DFT results

intermetallic IrCo5Ni4 (P3m1, no. 156), at 5 GPa by r2SCAN meta-GGA → density of states within about 0.2 eV of the Fermi level 0.831 states/eV per atom, spin polarisation near the Fermi level -57.41 %, largest spin moment on one atom 1.949 μB
SrZn2SnSi (I4mm) by r2SCAN meta-GGA → nearest neighbours (Zn–Si) 2.56 Å, nearest neighbours (Sn–Si) 2.64 Å, nearest neighbours (Sr–Zn) 3.39 Å
hexagonal Rb3Sb (P63/mmc, no. 194), point defect O_Sb, at the chemical potential limit most favorable to the defect by r2SCAN+rVV10 with HSE06 band edges → formation energy with Fermi level in mid gap 0.77 eV
SrTeSe2 (Pm, no. 6) by r2SCAN and r2SCAN+rVV10 → refractive indices for light polarised (at θ = 83° from z and φ = 180° from x) 2.495, refractive indices for light polarised (at θ = 7° from z and φ = 0° from x) 3.534, refractive indices for light polarised (along b) 3.899
barium stannate (110)/zinc selenide (110) interface by r2SCAN+rVV10 → work of separation 1.19 J/m², shortest distance across 1.99 Å, interface dipole -1.13 eV
intermetallic Sc2Ni3Al5 (Cmc21, no. 36) by r2SCAN meta-GGA → electrons per atom (filled shells, Sc 3d) 1.9, band centre from the Fermi level (filled shells, Sc 3d) -2.01 eV, electrons per atom (filled shells, Ni 3d) 8.9, band centre from the Fermi level (filled shells, Ni 3d) -2.19 eV, electrons per atom (filled shells, Al 3p) 2.4, band centre from the Fermi level (filled shells, Al 3p) -3.28 eV
TiVO7N (Pbca, no. 61) by r2SCAN+rVV10 → energy of formation -1.9 eV/atom
TlF3 (Pnma) by r2SCAN meta-GGA → volume 13 Å³/atom; vs measured: volume = 12.40 Å³/atom (diffraction)
potassium sodium cesium selenide KNaCs2Se2 (P4mm, no. 99) by SevenNet-l3i5 (machine-learned potential) → lowest optical phonon at the zone centre (negative if imaginary) -66.54 cm⁻¹
K3BiS3 (P213) by r2SCAN meta-GGA → r2SCAN gap without the coupling 2.91 eV
Sr2Cu3Zn2 (C2/m) by r2SCAN meta-GGA → interband ε2 (0.5 eV) 52, interband ε2 (0.75 eV) 47, interband ε2 (1 eV) 34, interband ε2 (1.25 eV) 21, interband ε2 (1.5 eV) 12, interband ε2 (2 eV) 7.7
intermetallic Ti3Cu4 (I4/mmm, no. 139), point defect V_Ti (q = 0), under Ti-rich growth conditions, 2a site at x = 0, y = 0, z = 0 by r2SCAN meta-GGA → defect formation energy 2.5 eV
CuCo3P4O16 (Pm, no. 6) by r2SCAN+U → computed least direct gap 0.55 eV
InAu2SnBi (C2/m), (010) surface, 4.4 Å film by r2SCAN meta-GGA → surface energy 0.5 J/m2
intermetallic Ta6Nb2Au (C2/m, no. 12) by r2SCAN meta-GGA → shear modulus 58.2 GPa, Young's modulus 159 GPa, Poisson ratio 0.37, density 15.2 g/cm³, hydrostatic bulk modulus 198 GPa, universal anisotropy index 0.21
film of IrTa on a-HfO2 by r2SCAN meta-GGA (remark: a learned potential made the glass; this method failed a lab check: effective work function on HfO₂) → effective work function 3.976 eV